Calculated properties

Within r2SCAN, AlSnP₁₄ in Pnma, #62 is found to have a formation energy of 0.0 eV/atom. RbCrGe₂Cl₈ in P3̄, #147 was studied in r2SCAN+U+rVV10, where its net spin moment equals 0.2 Bohr magnetons per atom. Within r2SCAN, SrAu₄Al₂ in I4/mmm, #139 is found to have a mean net atomic charge of Sr from Bader analysis of 1.42 e, a mean net atomic charge of Au from Bader analysis of -1.02 e and a mean net atomic charge of Al from Bader analysis of 1.34 e. high-pressure δ-V₂O₅ was studied in HSE06, where its calculated E_gap equals 2.6 eV. As measured, V2O5 (orthorhombic layered (Pmmn)) has an optical gap of 2.3 eV (single crystal, 300 K, transmission EELS). Within HSE06, the PdFeOTe (101) surface in P4/nmm, #129 (film 7.0 angstroms in thickness) (remark: doubtful: it includes the strain energy of another functional's geometry) is found to have an E_surf of 0.6 J m-2. Within r2SCAN+rVV10, C₆H₈Cl₂N₄S₂ in P2₁/c, #14 is found to have an energy offset between the first and second valence bands of 0.12 eV. C2/m TiO(001) grown on Pnna BiTaO₄(010) was studied in r2SCAN+rVV10 (remark: this method failed a lab check: work of separation), where its ideal work of separation equals 1.91 J m-2. Within strained cells' stresses (r2SCAN+rVV10), SiTe₂ in C2/c, #15 (temperature: 600, bands: hse06, carriers: holes, doping: 19) is found to have a longitudinal elastic modulus (AMSET input) of 39 GPa. Within r2SCAN, LiMgH₃ in R3c, #161 is found to have a length of lattice vector a of 4.937 Å, a c lattice constant of 13.30 Å, a calculated density of 1.216 g cm⁻³, a mean nearest-neighbor separation of 1.918 Å, a minimum first-shell coordination distance d_min of Li of 1.928 Å and a d_max from Li to its first coordination shell of 2.072 Å. Within r2SCAN, SrY₂In₂ in P4/mbm, #127 is found to have an on-site magnetic moment m_Sr of 0.13 μB and an on-site magnetic moment m_Y of 0.19 μB. Within r2SCAN, Dy2TiO5 in Pnma (at 600 K) is found to have a grain-interior phonon thermal conductivity parallel to a at 100 nm grain size of 2.2 W/(m K), a b-axis κph within one 100 nm crystallite of 4.0 W/(m K) and a lattice thermal conductivity along the c axis within a single 100 nm grain of 2.5 W/(m K). Within HSE06, Zr₂PtS₂Se₄ in P3m1, #156 is found to have a calculated minimum direct band gap of 1.482 eV. Within r2SCAN + spin-orbit coupling, Ba₅P₂O₂ in Ima2, #46 is found to have an intrinsic electrical conductivity in the a direction divided by the relaxation time at 900 K of 0.0011 ×10¹⁸ per Ω m s, an undoped electrical conductivity over relaxation time along the b axis at 900 K of 0.00062 ×10¹⁸ per Ω m s and an intrinsic c-axis conductivity normalised by the relaxation time τ at 900 K of 0.00087 ×10¹⁸ per Ω m s. Within r2SCAN, Ag₂BiCuF₈ in P1̄, #2 is found to have a bulk elastic modulus of 69 GPa. LiZn2ScSe4 in I-42m was studied in PBEsol, where its lowest optical phonon frequency at Γ (imaginary shown as negative) equals 62.77 cm-1, its mean clamped-ion dielectric constant equals 6.429, its directionally averaged long-wavelength refractive index equals 2.535 and its birefringence (ne − no) equals 0.075. Sc₈CuC₄ in I4/m, #87 was studied in r2SCAN, where its cell volume per atom equals 17 Å³/atom.